compound	symmetry	system	lab value	method	result
rock-salt strontium oxide	-	(111) biaxial strain, ε = +0.5%	unstrained SrO (Fm-3m): band gap = 5.8 eV	HSE06@PBE	theoretical band gap 5.01 eV
TiMnH4	I41/amd, No. 141	-	-	PBEsol	formation energy -0.30 eV/atom
MnIrS4	P21/c, No. 14	-	-	r2SCAN	net magnetic moment 0.00 μB/atom
PbGeCSi	P3m1, No. 156	-2.4% biaxial strain in the (0001) plane	-	PBEsol	theoretical gap between filled and empty levels 0.000 eV
CsRbTe	Pnma	-	-	HSE06	theoretical least direct gap 2.45 eV
LiCuFeF6	P42nm, No. 102	-	-	PBE	largest atomic moment 3.79 μB; magnetisation 0.45 T; size of the spin polarisation at Fermi level 100 %; lead of parallel spins over the best other order 6 meV per magnetic atom
LiBaCl3	Cmcm, No. 63	-	-	r2SCAN	net magnetic moment 0.00 μB/atom
K4Na2Al2H11	P4mm, No. 99	-	-	evGW0	theoretical band gap 2.36 eV
ordered InSe0.625S0.375	Cm, No. 8	2D sheet, 2-layer-thick film	-	PET-OMAD-S+D3(BJ) (machine-learned potential)	cleavage energy 0.50 J/m2
Na2Au	Pnma	-	-	r2SCAN	width of the hyperbolic range of photon energy 0.00 eV; chroma C* 29; lightness L* 85; redness a* -4; yellowness b* 29; least plasma energy over polarisations 3.80 eV
ScCo2	Fd-3m	no spin	-	PBE	density 6.76 g/cm³; cohesive energy 5.06 eV/atom; states at Fermi level 1.05 per eV per atom
LiTaMoO6	P21212, No. 18	-	-	HSE06	theoretical band gap 4.86 eV
α-sodium ferrite	R-3m, No. 166	-	saturation moment per atom = 1.25 μB (in a saturating field, pulsed-field magnetization to 25 T); NaFeO2 (β, Pna21): ordered moment = 4.2 μB (for Fe, 290 K)	r²SCAN+U	largest atomic moment 4.03 μB; magnetisation 0.00 T; lead of parallel spins over the best other order -1 meV per magnetic atom
barium molybdate	P3, No. 143	-	BaMoO4 (scheelite, I41/a): density = 4.975 g/cm³	r2SCAN	density 3.89 g/cm³; cohesive energy 5.82 eV/atom
ThMoO4(TeO3)	P3m1, No. 156	-	-	r²SCAN+D4	density 5.20 g/cm³
Mg4TiSi3O12	P1, No. 1	-	-	HSE06	net magnetic moment 0.00 μB/atom